Calculated properties

Calculations on Sr_{La}-Si_{La} in A-type lanthanum oxide with DFT-r2SCAN yield a (0/1+) level relative to the valence band maximum of 0.10 eV and a (2−/0) level relative to the valence band maximum of 4.11 eV. With r2SCAN+rVV10 with HSE06 band edges, we obtain for Ta_{Ge} in α-germanium telluride (growth conditions giving the lowest defect formation energy) a formation energy in the +3 charge state with the Fermi level at the valence band maximum of 1.79 eV, a formation energy in the +2 charge state with the Fermi level at the valence band maximum of 1.95 eV, a formation energy in the +1 charge state with the Fermi level at the valence band maximum of 2.21 eV, a formation energy in the 0 charge state with the Fermi level at the valence band maximum of 2.65 eV, a formation energy in the -2 charge state with the Fermi level at the valence band maximum of 4.04 eV and a formation energy in the -3 charge state with the Fermi level at the valence band maximum of 4.96 eV. With DFT-PBEsol, we obtain for HgGaSbTe [R3m] an enthalpy of formation of -0.13 eV atom⁻¹. Calculations on Pm-3m CoAl(100) on P4/mmm MnAl(001) with r2SCAN+rVV10 yield a minimum interfacial distance of 2.44 Å and a contact potential of -0.0397 eV. Calculations on RuSmAsO [#129] with DFT-HSE06 (remark: 4f levels left out) yield a computed band gap E_g of 0.00 eV. With DFT-r2SCAN, we obtain for Ru₆NiV₅ [#71] a g(E_F) of 0.81 per eV per atom. With DFT-r2SCAN, we obtain for YAuOTe [Cmme] an E_hull of 80 meV/atom, a cohesive energy (E_coh) of 5.15 eV atom⁻¹, a volumetric mass density of 8.51 g/cm³ and a formation energy E_f calculated with spin–orbit coupling (SOC) of -1.972 eV atom⁻¹. Calculations on NiRh2Ir8 [C2/m] with DFT-HSE06 yield a computed band gap E_g of 0.00 eV. Calculations on PtIrNi₂ [#166] with DFT-r2SCAN yield an enthalpy of formation of -0.04 eV atom⁻¹. Calculations on InIrTi₂ [#123] with DFT-r2SCAN yield a volume-normalized absorption cross section of a small nanosphere in water (400–700 nm) of 10 μm²/μm³ and a volume-normalized absorption cross section of a small nanosphere in water (700–1350 nm) of 3.0 μm²/μm³. With r2SCAN+rVV10 with HSE06 band edges, we obtain for Ti_{In} in cubic indium phosphide [#216] a zero-phonon line (ZPL) for hole capture at q = 0 of 0.88 eV, a reorganization energy for hole capture by the q = 0 defect of 0.13 eV, a mean phonon energy E_ph for capture of a hole by the 0 charge state of 35 meV, a HR factor S, lower limit (h⁺ capture, charge state 0) of 3.8, a classical activation barrier to radiationless hole capture at a centre of charge 0 of 1.07 eV and a peak emission energy E_em for hole capture at charge 0 (if radiative) of 0.75 eV. With DFT-r2SCAN, we obtain for MnKTe₂ [#119] a bulk elastic modulus of 23 GPa. With DFT-r2SCAN, we obtain for type-II clathrate Si [Fd-3m] (at 300 K) a median mean free path of heat carriers of 670 nm, a κ-weighted median phonon speed of 4.7 km s⁻¹ and a τ_median of heat-conducting phonons of 150 ps. With DFT-r2SCAN, we obtain for NaTa7W10Sb2 [P4/mmm] a V/N of 17.8 Å³/atom. With r2SCAN0, we obtain for zircon-type LuVO4 [I41/amd] an enthalpy of formation of -3.30 eV atom⁻¹. With DFT-r2SCAN, we obtain for Sc₆YS₈ [#225] (remark: metallic, and in good metals electrons carry most of the heat) an electronic thermal conductivity LσT at 300 K (Wiedemann–Franz) of 22 W/m·K, a B/G of 1.45, a longitudinal sound velocity v_L of 6.96 km s⁻¹, a transverse wave speed c_T of 4.17 km s⁻¹, an average sound velocity of 4.61 km s⁻¹, a T_D of 514 K and a minimum lattice thermal conductivity κ_min of 1.2 W/m·K. With PBE+D3, we obtain for EuKGeS₄ [#4] a net magnetic moment μ of 0.86 μB per atom. Calculations on the AlGaPt₂Sr (100) surface [#119] (10.5 Å thick) with DFT-r2SCAN yield a nearest-neighbor distance averaged over all atoms of 2.643 Å, a film thickness measured between the outermost atomic centers of 8.343 Å and a smallest interatomic separation of 2.465 Å. Calculations on Nb₄TaN₅ [#166] (under 6 GPa pressure) with DFT-PBEsol yield a computed band gap E_g of 0.00 eV. Calculations on Ga₄GeSb₂Se [#82] with DFT-HSE06 yield a computed band gap E_g of 0.89 eV. With DFT-r2SCAN, we obtain for Cu₄Te₅O₁₂Cl₄ [#85] an absolute local spin moment on Cu including SOC of 0.64 μ_B. Calculations on GaIrRhSc [#47] with DFT-r2SCAN yield an enthalpy of formation of -0.94 eV atom⁻¹. Calculations on SrAu2GaSn [P4/nmm] with DFT-r2SCAN yield a volumetric mass density of 9.59 g/cm³. Calculations on TiScAgS₄ [#74] with DFT-r2SCAN yield a B/G of 3.04, a longitudinal sound velocity v_L of 5.49 km s⁻¹, a transverse wave speed c_T of 2.62 km s⁻¹, an average sound velocity of 2.95 km s⁻¹, a T_D of 320 K and a minimum lattice thermal conductivity κ_min of 0.79 W/m·K. With rVV10, we obtain for an atomically thin sheet of phosphonium bromide [#129] (2-layer) a cleavage energy of 0.93 J/m2. With a fit to the RPA's screening (on r2SCAN's bands), we obtain for ilmenite-type zinc metagermanate [#148] a screening wave vector of 1.49 Å⁻¹. With r2SCAN+rVV10 and r2SCAN, we obtain for Pb2(HF2)(PF6)F2 [P-1] a wavenumber of the most intense infrared band of 1472 1/cm, an intensity of the strongest IR band of 3959 km/mol, a total intensity of the IR-active modes of 9088 km/mol and a highest polar longitudinal optical phonon frequency of 1625 1/cm. With r2SCAN+rVV10, we obtain for strontium zinc oxide [#62] a V/N of 13.6 Å³/atom. Measurements on SrZnO2 (Pnma) find a volume of 13.90 Å³/atom (diffraction). Calculations on a (001) film of RbAgS3 (about 10 Å thick (on the ordered crystal's own axes)) with DFT (LDA) yield a computed band gap E_g of 1.34 eV. With DFT-r2SCAN, we obtain for Hf2ZnN [P63/mmc] an interband part of Im ε(ω) at a photon energy of 0.5 eV of 21, an interband part of Im ε(ω) at a photon energy of 0.75 eV of 19, an interband part of Im ε(ω) at a photon energy of 1 eV of 24, an interband part of Im ε(ω) at a photon energy of 1.25 eV of 29, an interband part of Im ε(ω) at a photon energy of 1.5 eV of 25 and an interband part of Im ε(ω) at a photon energy of 2 eV of 21. With r2SCAN+rVV10, we obtain for C₆H₆IKO₄S [#14] a DOS effective mass m*_DOS (holes) of 8.4 m_e, a N_V (300 K) of 6.1e+20 per cm³ and a splitting of the top two valence bands of 0.00 eV. Calculations on Al₂Y₆C [#225] (in the Y₆Al₂O lattice) with DFT-PBEsol yield a resistivity ρ at 300 K of 67.2 μΩ cm.